Simulation summary

Task: estimate the r2SCAN+rVV10 result for CuInGa4Se8 [P-42m, No. 111] (remark: without LO-TO splitting).
Answer: highest-frequency Γ mode without LO–TO splitting 286 cm^-1

Q: What does DFT-HSE06 give for BaIn2CrF8 [P-1]?
A: The theoretical bandgap energy is 3.7 eV.

Q: What does DFT-r2SCAN give for Sc6Sn2P [P-62m, No. 189]?
A: The color coordinate L* is 74, the CIELAB a* is 1, the CIE 1976 b* coordinate is 6 and the colour coordinate C* (CIELAB) is 6.

Task: estimate the r2SCAN+rVV10 result for RbDy2CuSe4 [Cmcm, No. 63].
Answer: selenium 4p band centre (filled states only, valence band top at zero) -2.81 eV

Task: estimate the DFT-r2SCAN result for Sc2Zn3Ga3 [Pmmm, No. 47].
Answer: second-order elastic constant C11 158 GPa, second-order elastic constant C12 48.0 GPa, second-order elastic constant C13 61.1 GPa, second-order elastic constant C22 157 GPa, second-order elastic constant C23 54.3 GPa and second-order elastic constant C33 158 GPa

Task: estimate the r2SCAN with spin–orbit coupling result for CdInAsS [R3m, No. 160] (remark: The undoped crystal's own electrons and holes change the coefficient by 10 μV/K or more up to 10¹⁸ per cm³ at 600 K and up to 10¹⁹ at 900 K, and the second set's often at heavier doping and lower temperature too. Those values, of which some even have their sign reversed, hang on the gap, and on giving electrons and holes the same relaxation time. r2SCAN usually makes a gap too narrow. HSE06 gives these bands a gap of 0.80 eV).
Answer: intrinsic electrical conductivity in the a direction divided by the relaxation time at 300 K 0.00011 ×10¹⁸ per Ω m s, intrinsic electrical conductivity in the a direction divided by the relaxation time at 600 K 0.029 ×10¹⁸ per Ω m s, intrinsic electrical conductivity in the a direction divided by the relaxation time at 900 K 0.25 ×10¹⁸ per Ω m s, intrinsic electrical conductivity in the c direction divided by the relaxation time at 300 K 5.6e-05 ×10¹⁸ per Ω m s, intrinsic electrical conductivity in the c direction divided by the relaxation time at 600 K 0.018 ×10¹⁸ per Ω m s and intrinsic electrical conductivity in the c direction divided by the relaxation time at 900 K 0.16 ×10¹⁸ per Ω m s

Q: What does DFT-r2SCAN give for Cd2P2O7 [P-1, No. 2]?
A: The volume per atom is 12 Å³/atom.
As measured, it has a volume of 12.12 Å³/atom (292 K, diffraction).

Q: What does r2SCAN+rVV10 with HSE06 band edges give for the orthorhombic Pd3B (110)/rhombohedral boron (01-12) interface (remark: this method failed a lab check: a barrier's change between two metals on one substrate)?
A: The n-type Schottky barrier height is 1.60 eV and the p-type Schottky barrier height is 0.46 eV.